intermetallic TiMnPt6 [P6_3/mmc] was studied in DFT-r2SCAN, where its sizes of spin moments (with spin-orbit coupling, Mn) equals 4.15 μB.
Within r²SCAN+rVV10, C11H18O3 [P2_1] is found to have a hole mass (along b) of 8.4 m_e and a hole mass (along a) of 26 m_e.
Within DFT (LDA), AsFe4Sb [Imma] is found to have a calculated band gap of 0.00 eV.
Ce3PdPt2Sn3 [P-62m] was studied in DFT-r2SCAN, where its calculated band gap with spin-orbit coupling equals 0.00 eV.
Within DFT-r2SCAN, CoSi [P21/c] is found to have an elastic constant (C11) of 454 GPa, an elastic constant (C12) of 153 GPa, an elastic constant (C13) of 150 GPa, an elastic constant (C22) of 453 GPa, an elastic constant (C23) of 163 GPa and an elastic constant (C33) of 325 GPa.
Within DFT-r2SCAN, Mn3Ru4Ir9 [R-3m] is found to have a density of 17.16 g/cm³, an energy above competing phases of 53 meV/atom, a cohesive energy of 6.34 eV/atom and a states at Fermi level of 0.70 per eV per atom.
Within r²SCAN with HSE06 band edges, the Si(001)–Pt2Ge interface is found to have an electron barrier of 0.673 eV and a hole barrier of 0.446 eV.
yttrium copper zinc arsenide (YCuZnAs2) [P3m1] was studied in DFT-r2SCAN, where its elastic constant (C11) equals 169 GPa, its elastic constant (C12) equals 48.9 GPa, its elastic constant (C13) equals 46.7 GPa, its elastic constant (C33) equals 160 GPa, its elastic constant (C44) equals 15.9 GPa and its elastic constant (C14) equals 4.6 GPa.
RaMnBi2 [I4/mmm] was studied in r²SCAN+rVV10, where its nearest neighbours (Mn–Bi) equals 2.86 Å, its nearest neighbours (Bi–Bi) equals 3.28 Å and its nearest neighbours (Ra–Bi) equals 3.72 Å.
Within r²SCAN+rVV10 with HSE06 band edges, Se at the As position in monoclinic AsSi (site 4i at 0.04 0 0.32, in the growth that favours it most) is found to have a formation energy with Fermi level at valence band top (charge +1) of 0.15 eV, a formation energy with Fermi level at valence band top (charge 0) of 1.57 eV and a formation energy with Fermi level at valence band top (charge -1) of 2.34 eV.
Within DFT-r2SCAN, lithium cadmium zirconium fluoride (Li2CdZrF8) [I-4] is found to have a calculated least direct gap of 6.71 eV.
Within DFT-r2SCAN, the Mg-H pair (Mg(Al)–H(i)) in wurtzite AlN [P6_3mc] is found to have a transition level above valence band (+1/0) of -0.20 eV and a transition level above valence band (0/-2) of 3.39 eV.
Within DFT-r2SCAN, M-type ErO4Ta is found to have an isochoric specific heat at 298 K of 0.274 J/(g K).
barium indium oxide (BaIn4O7) [Pmmn] was studied in DFT-r2SCAN, where its volume equals 16.0 Å³ per atom.
MgZn7O8 [Cm] was studied in DFT-r2SCAN, where its nearest neighbours (Mg–O) equals 1.96 Å and its nearest neighbours (Zn–O) equals 1.97 Å.
Within DFT-r2SCAN, tantalum copper germanide (Ta4CuGe) [I422] is found to have a resistivity at 300 K (a) of 59 μΩ cm and a resistivity at 300 K (c) of 27 μΩ cm.
strontium calcium germanide (SrCaGe) [Pnma] was studied in DFT-r2SCAN, where its rms displacement at 298 K (Sr, a) equals 0.115 Å, its rms displacement at 298 K (Sr, b) equals 0.127 Å, its rms displacement at 298 K (Sr, c) equals 0.117 Å, its rms displacement at 298 K (Ca, a) equals 0.116 Å, its rms displacement at 298 K (Ca, b) equals 0.103 Å and its rms displacement at 298 K (Ca, c) equals 0.108 Å.
Within DFT-r2SCAN, zinc-blende AlAs [F-43m] is found to have a vibrational free energy (50 K) of 44 meV/atom, a vibrational free energy (100 K) of 42 meV/atom, a vibrational free energy (200 K) of 28 meV/atom, a vibrational free energy (298 K) of 5 meV/atom, a vibrational free energy (600 K) of -106 meV/atom and a vibrational free energy (1000 K) of -311 meV/atom.
lithium iron germanide (LiFe6Ge4) [R-3m] was studied in DFT-r2SCAN, where its mean interband ε2 from 800 to 2500 nm equals 36.
Within DFT-r2SCAN, intermetallic SrNiZn [C2/m] is found to have a states at the Fermi level per eV per atom of its element (Sr 4d) of 0.59, a states at the Fermi level per eV per atom of its element (Ni 3d) of 0.58 and a states at the Fermi level per eV per atom of its element (Zn 3d) of 0.011.
Within DFT-r2SCAN, Hf3RuN [Cmcm] is found to have a resistivity times mean free path along worst axis of 34.3 ×10⁻¹⁶ Ω m².
intermetallic HfTiW [Imma] was studied in DFT-r2SCAN, where its quadrupole coupling size (Ti) equals 13.7 MHz, its highest NQR line (Ti) equals 2.62 MHz, its field gradient Vzz (W) equals 22.7 ×10²¹ V/m² and its field gradient's asymmetry (W) equals 0.58.
intermetallic BaAuSn [Pnma] was studied in PET-OMat-S (machine-learned potential), where its shear modulus (Hill average) equals 14.57 GPa, its Young's modulus (Hill average) equals 38.97 GPa, its Poisson's ratio (Hill average) equals 0.337, its longitudinal speed of sound in a polycrystal equals 2.646 km/s, its transverse speed of sound in a polycrystal equals 1.311 km/s and its elastic Debye temperature equals 141.7 K.
Within PET-OMAD-S (machine-learned potential), scandium nickel carbide (ScNiC2) [Amm2] (remark: without LO-TO splitting) is found to have a top optical phonon of 1363 cm⁻¹.
Within r²SCAN+rVV10, non-crystalline germanium-tellurium (18 at.% Ge and 82 at.% Te) (remark: a learned potential made the glass) is found to have a density of 5.471 g/cm³, a Young's modulus of 20.251 GPa, a mean coordination of 2.520, a mean bond length of 2.732 Å and a formation energy of 0.084 eV/atom.
lead protactinium vanadium oxide (Pb2PaVO6) [P2_1/c] was studied in r²SCAN shifted to the HSE06 gap, where its refractive index at 589 nm (nearly perpendicular to the ab plane) equals 2.38, its refractive index at 589 nm (along b) equals 2.46 and its refractive index at 589 nm (at 8° from a) equals 2.47.
Within a Pourbaix diagram (r²SCAN, with tabulated energies of ions and oxides), titanium tantalum nitride (Ti4TaN4) [I4/m] is found to have a share of its atoms other than O and H that dissolve or leave as gas at pH 0 and 0 V of 89 %, a volume of the solids with oxygen that it turns into at pH 0 and 0 V, over its own of 1.9 and a driving force to decompose in water at pH 0 and 0 V of 1.49 eV per atom.
Within DFT-r2SCAN, scandium hafnium tungsten oxide (Sc7HfW12O48) [P1] is found to have a volume of 18.5 Å³ per atom.
Within DFT-r2SCAN, intermetallic ScTi2Al3 [Imma] is found to have a resistivity times mean free path along worst axis of 26.2 ×10⁻¹⁶ Ω m².
copper niobium oxide (CuNbO3) [C2/m] was studied in MACE-MPA-0+D3(BJ) (machine-learned potential) (remark: without LO-TO splitting), where its top optical phonon equals 855 cm⁻¹.
Within r²SCAN+rVV10, the Bi(01-12)–single-layer PtSe2 interface is found to have a unrelaxed work of separation of 0.409 J/m², a spacing of 3.29 Å, a work function of the contact of 4.16 eV and a change of vacuum level on adding the sheet of 0.575 eV.
Within DFT-r2SCAN, As2HLiSr3 [Pnma] (at 300 K) is found to have a lattice thermal conductivity of 2.3 W/(m K), an isotopically pure lattice thermal conductivity of 2.4 W/(m K), a lattice thermal conductivity in 100 nm grains of 1.8 W/(m K), a lattice thermal diffusivity of 1.6 mm²/s, an isochoric heat capacity of 1.45 MJ/(m³ K) and a heat capacity weighted anharmonic linewidth percent of frequency of 1.6.